| crystal | space group | system | measured | method | result |
|---|---|---|---|---|---|
| YTe | P-6m2 | - | - | DFT (PBEsol) | frequency of the lowest Γ-point optical mode (negative values denote imaginary frequencies) 161.3 cm⁻¹; phonon-induced electrical resistivity parallel to the basal plane at 300 K 52.86 micro-ohm cm; phonon-limited electrical resistivity ρ_c at 300 K 63.21 micro-ohm cm; dimensionless electron–phonon coupling λ_el-ph 0.564; average distance an electron travels between collisions at 300 K 2.695 nm |
| Al2GaPAs2 | P3m1 | - | - | DFT (PBEsol) | frequency of the lowest Γ-point optical mode (negative values denote imaginary frequencies) 61.24 cm⁻¹; Tr(κ_L)/3 at 300 K 30.75 W/mK; lattice thermal conductivity κ_⊥ (normal to c) at 300 K 35.26 W/mK; c-axis lattice thermal conductivity at 300 K 21.75 W/mK; average lattice thermal conductivity of the isotopically pure crystal at 300 K 31.08 W/mK |
| Mo2Ti | I4/mmm | - | - | PET-MAD-S 1.6 (machine-learned potential) | frequency of the lowest Γ-point optical mode (negative values denote imaginary frequencies) 203.0 cm⁻¹ |
| GaBSb2 | P-4m2 | - | - | r2SCAN meta-GGA | frequency of the lowest Γ-point optical mode (negative values denote imaginary frequencies) 71.25 cm⁻¹ |
| ceria (CeO2) | Fm-3m | +1% biaxial strain parallel to (001) | - | SevenNet-0 (machine-learned potential) | frequency of the lowest Γ-point optical mode (negative values denote imaginary frequencies) 213.6 cm⁻¹ |
| LiBSiO4 | I-4 | under an applied pressure of 10 GPa | - | DFT (PBEsol) | frequency of the lowest Γ-point optical mode (negative values denote imaginary frequencies) 277.7 cm⁻¹; Tr(κ_L)/3 at 300 K 35.66 W/mK; lattice thermal conductivity κ_⊥ (normal to c) at 300 K 35.44 W/mK; c-axis lattice thermal conductivity at 300 K 36.10 W/mK; average lattice thermal conductivity of the isotopically pure crystal at 300 K 36.36 W/mK |
| AlB2-type NbB2 | P6/mmm | - | resistivity 12 μΩ cm (298 K, probably sintered sample), resistivity 32 μΩ cm (hexagonal), electron–phonon coupling constant 0.36 (polycrystal, by McMillan's formula, McMillan formula from calorimetric Tc and Debye temperature) | r2SCAN meta-GGA | frequency of the lowest Γ-point optical mode (negative values denote imaginary frequencies) 426.2 cm⁻¹; phonon-induced electrical resistivity parallel to the basal plane at 300 K 9.848 micro-ohm cm; phonon-limited electrical resistivity ρ_c at 300 K 9.832 micro-ohm cm; dimensionless electron–phonon coupling λ_el-ph 0.800; average distance an electron travels between collisions at 300 K 6.695 nm |
| HgPbO2 | R-3m | in the BaHgO2 lattice | - | DFT (PBEsol) | frequency of the lowest Γ-point optical mode (negative values denote imaginary frequencies) -49.97 cm⁻¹ |
| SbCuS2 | P3m1 | - | - | revPBE | frequency of the lowest Γ-point optical mode (negative values denote imaginary frequencies) 22.34 cm⁻¹ |
| CuLaAs2 | P4/nmm | - | - | PET-OMAD-S (machine-learned potential) | frequency of the lowest Γ-point optical mode (negative values denote imaginary frequencies) -86.25 cm⁻¹ |
| ZnMgO2 | R-3m | - | - | DFT (PBEsol) | frequency of the lowest Γ-point optical mode (negative values denote imaginary frequencies) 163.3 cm⁻¹; Tr(κ_L)/3 at 300 K 10.43 W/mK; lattice thermal conductivity κ_⊥ (normal to c) at 300 K 11.12 W/mK; c-axis lattice thermal conductivity at 300 K 9.037 W/mK; average lattice thermal conductivity of the isotopically pure crystal at 300 K 10.69 W/mK |
| Cs2IBr | Fm-3m | +1.6% biaxial strain parallel to (001) | - | DFT (PBEsol) | frequency of the lowest Γ-point optical mode (negative values denote imaginary frequencies) 49.36 cm⁻¹; orientationally averaged electronic relative permittivity ε_r,∞ 3.263 |
| LaPS4 | I-4 | - | - | DFT (PBEsol) | frequency of the lowest Γ-point optical mode (negative values denote imaginary frequencies) 50.20 cm⁻¹ |
| ZnBeS2 | P-4m2 | - | - | MACE-MPA-0 (machine-learned potential) | frequency of the lowest Γ-point optical mode (negative values denote imaginary frequencies) 139.2 cm⁻¹ |
| AlCu2Pt | Fm-3m | - | - | DFT (PBEsol) | frequency of the lowest Γ-point optical mode (negative values denote imaginary frequencies) 165.4 cm⁻¹ |
| antifluorite K2Se | Fm-3m | - | - | DFT (PBEsol) | frequency of the lowest Γ-point optical mode (negative values denote imaginary frequencies) 121.7 cm⁻¹; Tr(κ_L)/3 at 300 K 2.849 W/mK; average lattice thermal conductivity of the isotopically pure crystal at 300 K 2.882 W/mK |